Formula	Symmetry	Case	measured	Theory	Mean atomic volume [Å³ per atom]
rock-salt BaTe	No. 225	uniaxially strained by +0.75% along [110]	unstrained BaTe (Fm-3m): volume = 42.62 Å³/atom (diffraction)	LDA	40.7
NaLiZn2Sb2	I-42d	-	-	r²SCAN	21.8